DFT results

| Crystal | Space group | Functional | Heat capacity at constant volume (50 K) [J/(mol K)] | Heat capacity at constant volume (100 K) [J/(mol K)] | Heat capacity at constant volume (200 K) [J/(mol K)] | Heat capacity at constant volume (298 K) [J/(mol K)] | Heat capacity at constant volume (600 K) [J/(mol K)] | Heat capacity at constant volume (1000 K) [J/(mol K)] | experiment |
|---|---|---|---|---|---|---|---|---|---|
| La2Cu2O5 | C2/m | r²SCAN | 34.2 | 91.8 | 160.2 | 189.0 | 214.2 | 220.5 | - |
| Tm(OH)2Cl | P21/m | r2SCAN+rVV10 | 18.0 | 43.2 | 78.0 | 98.4 | 121.8 | 130.8 | - |
| Nb₂F₅ | #229 | r²SCAN | 21.7 | 63.7 | 119.7 | 144.2 | 165.9 | 171.5 | - |
| eta-Nb₄Ni₂C | - | r²SCAN | 32.2 | 89.6 | 135.1 | 152.6 | 168.0 | 172.2 | - |
| MgV2O6 | C2/c | r²SCAN | 24.3 | 68.4 | 128.7 | 160.2 | 201.6 | 215.1 | MgV2O6 (C2/m): heat capacity = 39.47 cal/(mol K) (298 K) |
| Ti₃Zn₃C | #227 | r²SCAN | 26.6 | 82.6 | 133.7 | 152.6 | 168.0 | 172.2 | - |
| Cu₆TaNbTe₈ | #115 | r2SCAN+rVV10 | 157 | 288 | 365 | 382 | 395 | 397 | - |
| La₃AsO₃ | #12 | r²SCAN | 46.9 | 95.2 | 140.0 | 156.1 | 169.4 | 172.9 | - |
| Nd₃Te₄ | #220 | r2SCAN+rVV10 | 101.5 | 149.1 | 168.0 | 171.5 | 173.6 | 174.3 | - |
| Cs₂LiScCl₆ | #166 | r2SCAN+rVV10 | 99 | 171 | 222 | 236 | 246 | 248 | - |
| spinel CoCr₂O₄ | - | r2SCAN+U | 8.4 | 35.7 | 92.4 | 126.0 | 159.6 | 168.7 | heat capacity = 130.1 J/(mol K) (powder, 298.15 K, DSC) |
| Be2(BO3)F | R-3c | r²SCAN | 9.8 | 28.0 | 63.0 | 93.1 | 140.7 | 160.3 | - |